CrNi2Rh (Pmm2) by r2SCAN → mean Bader basin volume V_Bader of Cr 9.8 Å^3, mean Bader basin volume V_Bader of Ni 11.3 Å^3, mean Bader basin volume V_Bader of Rh 15.2 Å^3
AgHg2BSe2S2 (Pmn2_1) by PBEsol → mean atomic volume 22 Å^3/atom
15R-SiC (R3m), (11-20) slab, top layer SiC, then SiC by r2SCAN → filled surface-state position with respect to the VB maximum 0.42 eV, depth of empty surface states below the conduction band minimum 0.78 eV, half the trace of the surface stress tensor (tensile positive) -1.2 N/m
skippenite (Bi2TeSe2) (R-3m) by HSE06+D3 → mean atomic volume 29 Å^3/atom; vs measured: volume = 29.43 Å³/atom (diffraction)
Th6Mn23-type Zr6Fe23, (1 0 0) slab, top layer 4 Fe, then 4 Fe and Zr and, on the other side, top layer Zr4Fe3, then 4 Fe by r2SCAN → averaged surface energy E_surf 2.17 J/m^2, average isotropic surface stress (positive = tensile) 1.7 N/m
elpasolite Cs2AgBiCl6 by vdW-DF2 → enthalpy of formation -1.6 eV per atom
Ba2HfSe2S2 (I4/mmm), electrons by r2SCAN + spin-orbit coupling (remark: The undoped crystal's own electrons and holes change the coefficient by 10 μV/K or more up to 10¹⁸ per cm³ at 900 K, and the second set's often at heavier doping and lower temperature too. Those values hang on the gap, and on giving electrons and holes the same relaxation time. r2SCAN usually makes a gap too narrow. HSE06 gives these bands a gap of 1.27 eV) → S (300 K, doping 1e+18 cm⁻³) -447 μV K⁻¹, S (300 K, doping 1e+19 cm⁻³) -249 μV K⁻¹, S (300 K, doping 1e+20 cm⁻³) -68 μV K⁻¹
G-phase MnAl12, at 10 GPa by PBEsol → theoretical energy band gap 0.0 eV